[r²SCAN] SnHfO3 (space group No. 160): static k value = 21.7
[MACE-MPA-0 (machine-learned potential)] Al5N2P3 (space group No. 44): volume per atom = 16.0 A^3/atom
[r2SCAN+rVV10] La8As3PS4 (space group No. 166): ε″ (interband, 0.5 eV) = 3.9, ε″ (interband, 0.75 eV) = 1.2, ε″ (interband, 1 eV) = 0.53, ε″ (interband, 1.25 eV) = 0.32, ε″ (interband, 1.5 eV) = 0.28, ε″ (interband, 2 eV) = 1.1
[HSE06 with spin–orbit coupling] AgSnAsTe3 (space group No. 11): intrinsic electrical conductivity divided by the relaxation time at 300 K = 0.00016 ×10¹⁸ per Ω m s, intrinsic electrical conductivity divided by the relaxation time at 600 K = 0.084 ×10¹⁸ per Ω m s, intrinsic electrical conductivity divided by the relaxation time at 900 K = 0.82 ×10¹⁸ per Ω m s
[r²SCAN] CaFe2C2 (space group No. 139), pressurized to 6 GPa: volume change = -4.229 %
[HSE06] Pb2FeO2BrCl (space group Cm): calculated min. direct gap = 3.07 eV, calculated fundamental gap including spin–orbit effects = 2.51 eV
[HSE06] amorphous Y–Al–Si–La–O (16.8 at.% Y, 13.7 at.% Al, 4.7 at.% Si, 3.9 at.% La and 60.9 at.% O) (remark: a learned potential made the glass): calculated bandgap energy with band tails included = 5.356 eV
[PBEsol+SOC] TaCo (space group No. 221) (remark: not the ground state): net magnetic moment μ = 0.84 Bohr magnetons per atom
[r2SCAN+D3(BJ)+SOC] Hf2Ge (space group I4/mcm), +1.5% uniaxial strain along [110]: calculated electronic band gap = 0.00 eV [measured: unstrained Hf2Ge (I4/mcm): band gap 0 eV (metallic, no gap)]
[LDA] melilite-type Y2Be2SiO7: net magnetic moment μ = 0.00 Bohr magnetons per atom
[PBEsol] MgSnP2O8 (space group No. 12), -1% (100) biaxial strain: calculated direct band gap = 3.039 eV
[PBEsol] wurtzite InP (space group No. 186), under +4.5% shear between [11-20] and [0001]: calculated direct band gap = 0.572 eV [measured: InP (P63mc): band gap 1.42 eV (nanostructure, 300 K, photoluminescence)]
[r²SCAN] Sc5Sb3S (space group No. 193): average Sc vibrational frequency ωav = 186 cm-1, average Sb vibrational frequency ωav = 120 cm-1, average S vibrational frequency ωav = 260 cm-1
[r²SCAN] BaMgTaN3 (space group Cmcm): largest ωLO among the polar modes = 858 cm-1
[r2SCAN+U] Mn3CrSn2(PO4)6 (space group No. 1): ratio of bulk modulus to shear modulus = 3.58, longitudinal speed of sound = 7.07 km s⁻¹, transverse sound velocity = 3.19 km s⁻¹, average sound velocity = 3.60 km s⁻¹, characteristic Debye temperature Θ = 463 K, κ_min = 1.4 W/(m K)
[r²SCAN] Na2AlRhO4 (space group No. 12), neutral vacant oxygen site (Va_O), μ_O at the O-rich limit: energy of formation = 4.05 eV
[r²SCAN] Sc8P3OS4 (space group R-3m) (remark: metallic, and in good metals electrons carry most of the heat): ratio of bulk modulus to shear modulus = 1.46, longitudinal speed of sound = 7.55 km s⁻¹, transverse sound velocity = 4.52 km s⁻¹, average sound velocity = 5.00 km s⁻¹, characteristic Debye temperature Θ = 575 K, κ_min = 1.4 W/(m K)
[r²SCAN] monoclinic KGdW2O8, calculated at 600 K: cubic-to-harmonic force ratio in percent at classical thermal displacements = 20, 100 × τ_4ph⁻¹/τ_total⁻¹ for heat-carrying modes = 16, wave-like tunneling share of κL in percent = 33
[PBEsol] NbPdZn2 (space group No. 123), (110) slab, 6.1 Å thick layer: surface energy γ = 1.90 J m⁻²
[r2SCAN+rVV10 with HSE06 band edges] film of zinc silicon nitride (100) [Pna2_1] on gallium nitride (10-10) [P6_3mc]: ΔEv (ZnSiN2 relative to GaN) = -0.51 eV, ΔEc (ZnSiN2 relative to GaN) = 1.17 eV
[r2SCAN+U] Ba2TmCu3O6 (space group P4/mmm): total mag. moment w/o 4f contribution = 0.00 μB per formula unit
[r²SCAN] Sc4SiTeSe2 (space group No. 10): N(EF) including spin-orbit coupling = 0.42 per eV per atom
[HISS] Ti2VMo2 (space group No. 166) (remark: without LO-TO splitting): top zone-centre optical mode = 273 cm-1
[r2SCAN+rVV10] C14H10O5 (space group No. 2): convex hull distance ΔE_hull = 205 meV per atom, E_coh = 5.37 eV atom⁻¹, ρ = 1.59 g/cm^3